First-principles data

When TiTaW₂ (P4/mmm) is calculated with PBEsol, the lowest zone-center optical phonon frequency (negative if imaginary) is 116.0 1/cm, the phonon-limited basal-plane resistivity at room temperature is 12.53 uOhm cm, the phonon-limited electrical resistivity ρ_c at room temperature is 11.67 uOhm cm, the λ_e-ph is 0.722 and the electron MFP at room temperature is 4.498 nm. We ran r2SCAN on La3ScN (Pm-3m) and found that its lowest zone-center optical phonon frequency (negative if imaginary) is 73.65 1/cm, its λ_e-ph is 0.671 and its electron MFP at room temperature is 2.814 nm. Experiment gives CdSe (hexagonal, P63mc) a thermal conductivity of 6.9 W/(m K) (single crystal, along c, undoped). Experiment gives unstrained CdSe (P63mc) a thermal conductivity of 7.2 W/(m K) (polycrystal, 295 K, less the electrons' part, laser flash). Experiment gives unstrained CdSe (hexagonal, point group 6mm, P63mc) a thermal conductivity of 6.2 W/(m K) (single crystal, in the basal plane, 293 K). We ran PBEsol on zincblende cadmium selenide (+1.6% biaxial strain in the (111) plane) and found that its lowest zone-center optical phonon frequency (negative if imaginary) is 162.2 1/cm, its lattice thermal conductivity (κ_xx + κ_yy + κ_zz)/3 at room temperature is 8.970 W m-1 K-1, its κ_L perpendicular to c at room temperature is 9.143 W m-1 K-1, its c-axis κ_lat at room temperature is 8.624 W m-1 K-1 and its isotopically pure lattice thermal conductivity κ_pure at room temperature, averaged over x, y and z is 9.253 W m-1 K-1. We ran PET-OMAD-S (machine-learned potential) on HfZrC (R3m) and found that its lowest zone-center optical phonon frequency (negative if imaginary) is 153.2 1/cm. When V₂C (divanadium carbide) (P3̄m1) is calculated with PBE, the lowest zone-center optical phonon frequency (negative if imaginary) is 213.5 1/cm. We ran PBEsol on KLaS₂ (potassium lanthanum sulfide) (R3̄m) (+4.5% biaxial strain in the (0001) plane) and found that its lowest zone-center optical phonon frequency (negative if imaginary) is 89.74 1/cm, its lattice thermal conductivity (κ_xx + κ_yy + κ_zz)/3 at room temperature is 2.328 W m-1 K-1, its κ_L perpendicular to c at room temperature is 2.837 W m-1 K-1, its c-axis κ_lat at room temperature is 1.310 W m-1 K-1 and its isotopically pure lattice thermal conductivity κ_pure at room temperature, averaged over x, y and z is 2.335 W m-1 K-1. When TaNbN2 (P3m1) is calculated with PET-OMAD-S (machine-learned potential), the lowest zone-center optical phonon frequency (negative if imaginary) is 42.49 1/cm. When IrCu (P6̄m2) is calculated with PBEsol, the lowest zone-center optical phonon frequency (negative if imaginary) is 108.0 1/cm, the phonon-limited basal-plane resistivity at room temperature is 17.22 uOhm cm, the phonon-limited electrical resistivity ρ_c at room temperature is 29.79 uOhm cm, the λ_e-ph is 0.483 and the electron MFP at room temperature is 3.715 nm. We ran PW91 on Pt2LaZn (P4/mmm) and found that its lowest zone-center optical phonon frequency (negative if imaginary) is 58.66 1/cm. When otavite (cadmium carbonate) is calculated with PBEsol, the lowest zone-center optical phonon frequency (negative if imaginary) is 89.07 1/cm, the lattice thermal conductivity (κ_xx + κ_yy + κ_zz)/3 at room temperature is 4.198 W m-1 K-1, the κ_L perpendicular to c at room temperature is 4.312 W m-1 K-1, the c-axis κ_lat at room temperature is 3.970 W m-1 K-1 and the isotopically pure lattice thermal conductivity κ_pure at room temperature, averaged over x, y and z is 4.235 W m-1 K-1. We ran r2SCAN on AgCuIn (F4̄3m) and found that its lowest zone-center optical phonon frequency (negative if imaginary) is 113.0 1/cm, its λ_e-ph is 0.391 and its electron MFP at room temperature is 15.50 nm. When NiAs-type nickel selenide is calculated with SevenNet-l3i5 (machine-learned potential), the lowest zone-center optical phonon frequency (negative if imaginary) is 72.97 1/cm.